r2SCAN gives a (10$\bar{1}$4)-oriented surface of ilmenite-type zinc tin trioxide (O-terminated, with 2 O beneath) an energy of filled surface states above the top of the valence band of 0.54 eV and an isotropic part of the surface stress tensor (positive for tension) of 2.5 N/m. r2SCAN+DMFT at 600 K with a fixed double counting, paramagnetic gives Mo$_{4}$Fe$_{4}$GeSi$_{3}$ (Pmn2$_{1}$) (double counting: fixed, bands: r2scan, kelvin: 600) a DMFT gap in the paramagnetic phase of 0.0 eV, a DMFT quasiparticle mass enhancement m*/m$_{b}$ of 1.28, a Sommerfeld parameter γ per f.u. in dynamical mean-field theory (DMFT) of 15.0 mJ/(mol K²), a maximum persistent local moment μ$_{loc}$ (one Cartesian component, paramagnetic DMFT) of 0.19 Bohr magnetons and a largest equal-time local moment ⟨m_z²⟩^(1/2) from dynamical mean-field theory (DMFT) of 1.75 Bohr magnetons. PBEsol+D3(BJ) gives a free-standing 2D crystal of AgSbGa$_{2}$S$_{5}$ (in-plane strain: -1%, biaxial) (remark: doubtful) a WF of 3.9 eV. r2SCAN+SOC predicts that electrons in InS (Pnnm) has a Seebeck coefficient (1e+18 cm⁻³ doping, 300 K) of -441 μV K⁻¹, a Seebeck coefficient (1e+19 cm⁻³ doping, 300 K) of -248 μV K⁻¹ and a Seebeck coefficient (1e+20 cm⁻³ doping, 300 K) of -91 μV K⁻¹. LDA gives B19′ NiTi (ε_[100] = +2%, uniaxial) an atomic volume of 13 A^3/atom. In experiments on unstrained NiTi (P21/m), the volume is 13.73 Å³/atom (diffraction). GW (G₀W₀@r2SCAN) predicts that ScWN3 (R3c) has a calculated VBM–CBM gap of 2.3 eV. r2SCAN gives hexagonal PtSn a percentage change in lattice constant a for a volume change of 1% of 0.38 and a percent expansion of the c axis for 1% volume expansion of 0.25. r2SCAN gives CuMnCr$_{4}$Se$_{8}$ (F$\bar{4}$3m) (T/K = 600) (remark: metallic, and in good metals electrons carry most of the heat; the lattice part leaves out scattering by electrons, so may be too high) a phonon thermal conductivity (κ$_{ph}$) of 4.4 W/(m K), an isotopically pure lattice thermal conductivity of 4.5 W/(m K), a κ$_{L}$ at 100 nm grain size of 2.7 W/(m K), a thermal diffusivity of the lattice of 2.3 mm²/s, an isochoric heat capacity Cv of 1.96 MJ/(m³ K) and a heat-capacity-weighted mean anharmonic linewidth relative to frequency (%) of 1.8. r2SCAN with HSE06 band edges gives an Ag interstitial in m-hafnium(IV) oxide (growth conditions giving the lowest defect formation energy) (remark: further charges may be stable) a defect formation energy ΔH$_{D}$,q (q = +3, E$_{F}$ = E$_{V}$) of -1.12 eV, a defect formation energy ΔH$_{D}$,q (q = +1, E$_{F}$ = E$_{V}$) of 1.67 eV, a defect formation energy ΔH$_{D}$,q (q = 0, E$_{F}$ = E$_{V}$) of 6.46 eV and a defect formation energy ΔH$_{D}$,q (q = -1, E$_{F}$ = E$_{V}$) of 10.93 eV. r2SCAN+rVV10 predicts that PbS(110) [Fm$\bar{3}$m] grown on GdGaO$_{3}$(100) [Pnma] has a work of separation (WoS) of 0.749 J/m², a shortest film–substrate distance of 2.42 Å and a dipole-induced potential shift at the interface of -0.0544 eV. r2SCAN predicts that Fe$_{5}$Ir$_{3}$ (P4/mmm) has a calculated density of 13.62 g/cm^3, a decomposition energy ΔE$_{d}$ (compound minus competing phases) of 38 meV/atom, an energy of cohesion of 5.73 eV atom⁻¹ and a DOS at the Fermi level of 0.44 per eV per atom. r2SCAN+rVV10 predicts that GdScO$_{3}$(110) [Pnma] grown on B$_{6}$O(01$\bar{1}$2) [R$\bar{3}$m] has a work of separation (WoS) of 2.67 J/m², a shortest film–substrate distance of 1.44 Å and a dipole-induced potential shift at the interface of -2.90 eV. HSE06 predicts that TiTa(PO$_{4}$)$_{3}$ (R3c) has a calculated VBM–CBM gap of 4.7 eV. r2SCAN+rVV10 gives P-6m2 NbN(10-12) on Fm-3m CaSe(100) (remark: this method failed a lab check: work of separation) a work of separation (WoS) of 1.75 J/m². r2SCAN gives Hf$_{2}$B$_{3}$ (Cmcm) a formation energy of -1.0 eV atom⁻¹. r2SCAN predicts that AgCo4MnTe5Se3 (Cm) has a calculated density of 6.968 g/cm^3, an average nearest-neighbor distance ⟨d$_{NN}$⟩ of 2.470 Å, an a of 13.06 Å, a unit-cell edge length b of 7.422 Å, a lattice constant c of 7.660 Å and a cell angle beta (conventional cell) of 125.2 deg. r2SCAN+rVV10 with HSE06 band edges gives Ba vacancy in hexagonal antiperovskite Ba3SbN (P63/mmc) (in the growth that favours it most) a defect formation energy ΔH$_{D}$,q (q = +1, E$_{F}$ = E$_{V}$) of 1.60 eV and a defect formation energy ΔH$_{D}$,q (q = -2, E$_{F}$ = E$_{V}$) of 2.71 eV. r2SCAN gives triclinic Mg2BeHgZn2Te3S3 (P1) a low-frequency dielectric constant of 10. r2SCAN gives tetragonal F6 Li2 Ru1 (P4_2/mnm, tetragonal) a principal EFG component V$_{zz}$ at the Li site of -0.067 ×10²¹ V/m², an electric field gradient asymmetry η at the lithium nucleus of 0.15, a size of the Li NMR quadrupolar coupling C$_{Q}$ of 0.064 MHz, a highest ν$_{NQR}$(Li) of 0.032 MHz, a principal EFG component V$_{zz}$ at the Ru site of 22.5 ×10²¹ V/m² and an electric field gradient asymmetry η at the ruthenium nucleus of 0.13. r2SCAN+rVV10 and r2SCAN predicts that KZnAs (P6$_{3}$/mmc) has an average energy of the polar longitudinal-optic modes of 23 meV. r2SCAN+rVV10 predicts that CaC2O4·H2O (P21/c) has an electron effective mass along b of 3.1 mₑ, an electron effective mass along a of 5.5 mₑ and an effective electron mass along c* of 42 mₑ. HSE06+SOC gives hole transport in Sr$_{2}$Ag$_{2}$ZrS$_{5}$ (C2/m) a Seebeck coefficient (1e+18 cm⁻³ doping, 600 K) of 544 μV K⁻¹, a Seebeck coefficient (1e+19 cm⁻³ doping, 600 K) of 347 μV K⁻¹, a Seebeck coefficient (1e+20 cm⁻³ doping, 600 K) of 167 μV K⁻¹ and a Seebeck coefficient (1e+21 cm⁻³ doping, 600 K) of 60 μV K⁻¹. r2SCAN+rVV10 gives wurtzite cadmium monosulfide (P6$_{3}$mc) a root mean square atomic displacement (Cd, ∥ c, 298 K) of 0.140 Å, a r.m.s. amplitude of thermal vibration of Cd transverse to the c-axis at T = 298 K of 0.135 Å, a root mean square atomic displacement (S, ∥ c, 298 K) of 0.124 Å and a r.m.s. amplitude of thermal vibration of S transverse to the c-axis at T = 298 K of 0.122 Å. SevenNet-0 (machine-learned potential) gives Ta$_{2}$Ti$_{4}$C$_{3}$ (P3m1) (remark: without LO-TO splitting) a highest phonon wavenumber at q = 0 (without LO–TO splitting) of 592 cm-1. r2SCAN+U+rVV10 predicts that RbTl$_{2}$MnBr$_{6}$ (P1) has a saturation magnetic polarisation J$_{s}$ of 0.14 T. r2SCAN shifted to the HSE06 gap predicts that V$_{2}$S$_{3}$ (divanadium trisulfide) (P2$_{1}$/m) has a refractive index extrapolated to infinite wavelength of 3.44, an ion-clamped dielectric constant of 11.8, a 589 nm refractive index of 3.92, a zero-frequency electronic birefringence Δn(0) of 0.219, a 589 nm birefringence of 1.394 and an E$_{onset}$ (direct absorption, α = 1/μm) of 1.29 eV. r2SCAN gives MoFeIr$_{2}$ (I4/mmm) an on-site magnetic moment m_Mo of -0.33 Bohr magnetons, an on-site magnetic moment m_Fe of 2.96 Bohr magnetons and an on-site magnetic moment m_Ir of 0.09 Bohr magnetons. r2SCAN gives MnPd14Au (P4/mmm) a shear modulus of elasticity of 54.4 GPa, a tensile modulus of 148 GPa, a Poisson ratio of 0.36, a calculated density of 12 g/cm^3, a hydrostatic bulk modulus of 177 GPa and an A^U of 1.2. r2SCAN gives Ti3Pt2Ga4 (C2/m) a C$_{11}$ of 250 GPa, a C$_{12}$ of 96.4 GPa, a C$_{13}$ of 103 GPa, a C$_{22}$ of 281 GPa, a C$_{23}$ of 100 GPa and a C$_{33}$ of 214 GPa. r2SCAN gives Sc$_{6}$BiSb$_{3}$As$_{2}$ (C2/m) a mean imaginary dielectric constant ε₂ due to interband transitions at wavelengths of 800 to 2500 nm of 12. r2SCAN+rVV10 with HSE06 band edges predicts that TiN(100) [Fm$\bar{3}$m] on Rb$_{2}$PtC$_{2}$(10$\bar{1}$0) [P$\bar{3}$m1] (remark: this method failed a lab check: a barrier's change between two metals on one substrate) has an E$_{c}$ − E$_{F}$ at the interface of 1.24 eV and an E$_{F}$ − E$_{v}$ at the interface of 0.244 eV. r2SCAN+rVV10 with HSE06 band edges predicts that the 2D heterostructure AlOCl/HfSSe has a conduction band lineup (AlOCl measured from HfSSe) of 3.42 eV.